CaLaTe2 (space group P4/mmm) by r2SCAN+rVV10 => elastic shear modulus 28.1 GPa, Young's modulus (Y) 71.3 GPa, Poisson's ratio 0.27, ρ 5.47 g/cm^3, bulk modulus (K) 51.5 GPa, elastic anisotropy index Aᵁ 2.2
Sm3Ir3Zn (space group No. 63) by r2SCAN meta-GGA => bulk modulus B 119 GPa
NaInSe2 (space group No. 166) by r2SCAN meta-GGA => distance to the convex hull 0.0 meV/atom, cohesive energy 3.14 eV/atom, ρ 5.10 g/cm^3
Mn3Fe2Co6Ge (space group Imm2) by r2SCAN meta-GGA => magnetic moment 1.92 μB per atom
Pb2HgS2I2 (space group C2/m) by rev-vdW-DF2 => E_form -0.64 eV/atom
CaB4O7 (space group P21/c) by RPBE => E_form -2.46 eV/atom [expt.: formation enthalpy -3360.3 kJ/mol, or -2.9023 eV/atom (single crystal, 298 K)]
Tc2Al(1 1 0) slab (space group No. 139) by r2SCAN meta-GGA => surface energy γ 2.59 J/m2
Na2MgUS4 (space group P2/m) by r2SCAN shifted to the HSE06 gap => long-wavelength refractive index 2.18, electronic part of the relative permittivity (ε_el) 4.74, refractive index at a wavelength of 589 nm 2.30, long-wavelength birefringence 0.213, birefringence (λ = 589 nm) 0.339, direct absorption edge (α = 1 μm⁻¹) 2.71 eV
MgBe4SSe4 (space group No. 160), +2% biaxial strain in the (10-10) plane by r2SCAN meta-GGA => cell volume per atom 18.8 Å³ per atom
MnPSe4 (space group C2/m) by HSE06 hybrid DFT => computed energy band gap 0.00 eV
SrZn2AlSi(1 0 0) slab (space group No. 107), 6.4 Å film by r2SCAN+D3(BJ) => surface energy γ 1.20 J/m2
cubic BaO(100)/orthorhombic PtO2(110) by r2SCAN+rVV10 => W_sep 1.52 J/m2, shortest distance across the interface 1.99 angstrom, interface dipole -4.10 eV
YCuPb (space group No. 186) by r2SCAN meta-GGA => electronic density of states at the Fermi level N(E_F) 0.12 per eV per atom
Cs3TaS4 (space group No. 62) by r2SCAN+rVV10 => E_form -1.55 eV/atom
Rb3ClF2 (space group No. 71) by r2SCAN+rVV10 => number of 4p electrons per rubidium atom in filled states 6.0, Rb 4p-band center vs. VBM (occupied states) -7.87 eV, number of 3p electrons per chlorine atom in filled states 5.8, Cl 3p-band center vs. VBM (occupied states) -0.38 eV, number of 2p electrons per fluorine atom in filled states 5.9, F 2p-band center vs. VBM (occupied states) -0.62 eV
YSc2Cu (space group Cmcm) by r2SCAN meta-GGA => elastic shear modulus 28.9 GPa, Young's modulus (Y) 74.9 GPa, Poisson's ratio 0.30, ρ 4.34 g/cm^3, bulk modulus (K) 61.2 GPa, elastic anisotropy index Aᵁ 0.57
CsK2InBr6 (space group No. 146) by r2SCAN+rVV10 => absolute value of eQV_zz/h at the indium nucleus 7.52 MHz, highest-frequency In NQR line 1.25 MHz
Ti5NbPt2 (space group No. 115) by r2SCAN meta-GGA => number of 3d electrons per titanium atom in filled states 2.9, centroid of the occupied Ti 3d PDOS (E_F = 0) -1.46 eV, number of 4d electrons per niobium atom in filled states 4.4, centroid of the occupied Nb 4d PDOS (E_F = 0) -1.96 eV, number of 5d electrons per platinum atom in filled states 8.8, centroid of the occupied Pt 5d PDOS (E_F = 0) -4.19 eV
LaFeRhGe2(1 0 3) slab (space group No. 119), a half layer of Fe termination above Rh by r2SCAN meta-GGA => work function Φ 3.64 eV
LiC2HO4·H2O (space group No. 1) by r2SCAN meta-GGA => C45 -5.3 GPa, C46 -2.5 GPa, C56 1.3 GPa
RuMnTe4 (space group No. 10) by rVV10 (remark: without LO-TO splitting) => maximum zone-center phonon frequency (no LO-TO splitting) 219 cm⁻¹
CaLa2N (space group R3m) by r2SCAN+rVV10 => wavelength of the dip in R(λ) 410 nm, reflectivity at the dip 19 %
Gd6IrO12 (space group No. 148) by r2SCAN meta-GGA => r2SCAN BTE mean free path Λ_50 at 50% thermal conductivity accumulation at 300 K 50.1 nm, four-phonon scattering rate of heat-carrying phonons normalized to their total rate at 300 K (Boltzmann equation, r2SCAN functional) 7.9 %
Cu2In2SiS6 (space group No. 9) by r2SCAN meta-GGA => maximum squared thickness-shear coupling factor 3.4 %, max. e31,f (clamped film) 0.37 C/m², maximum piezoelectric energy-harvesting figure of merit (FOM) 1.3 GPa
ordered WTe1.5Se0.5 (space group No. 187) by r2SCAN+rVV10 => bulk modulus B 43 GPa
celestine (strontium sulfate), on the r2SCAN structure by r2SCAN with independent particles and r2SCAN's gap, at 589 nm => n 1.71, optical anisotropy Δn 0.0224 [expt.: refractive index 1.622 (celestine), size of the birefringence 0.009 (celestine, at 589 nm, gamma minus alpha)]
EuTc2O8 (space group No. 164) by r2SCAN+rVV10 => ε_2^inter(0.5 eV) 11, ε_2^inter(0.75 eV) 8.6, ε_2^inter(1 eV) 3.3, ε_2^inter(1.25 eV) 0.87, ε_2^inter(1.5 eV) 0.00, ε_2^inter(2 eV) 0.12
Ni2Mo3O8 (space group No. 186) by r2SCAN+U => mass-specific heat capacity at 300 K 0.449 kJ/(kg K)
potassium tantalate (space group No. 221) by HSEsol (remark: without LO-TO splitting) => maximum zone-center phonon frequency (no LO-TO splitting) 548 cm⁻¹ [expt.: highest zone-centre phonon 543 cm⁻¹ (powder, 300 K, infrared reflectivity)]
CaRhF6 (space group R-3) by r2SCAN shifted to the HSE06 gap => computed excess of the optical onset over the energy gap 0.13 eV, direct absorption edge (α = 10 μm⁻¹) 2.38 eV, coefficient of direct absorption for 589 nm light 0.00 per μm, ideal solar cell efficiency for a 0.5 μm thick absorber with direct absorption only 5.3 %
HoGa3 (space group No. 194) by r2SCAN meta-GGA => PDOS(E_F) of holmium 5d orbitals per eV per atom of Ho 0.31, PDOS(E_F) of gallium 4s orbitals per eV per atom of Ga 0.067, PDOS(E_F) of gallium 4p orbitals per eV per atom of Ga 0.18
lanthanum gadolinium oxide (space group No. 62) by an estimate of Ce³⁺'s light (PBEsol ΔSCF and a learned potential's force constants, scaled to measurement) => estimated photon energy of 5d → 4f emission from trivalent cerium 3.43 eV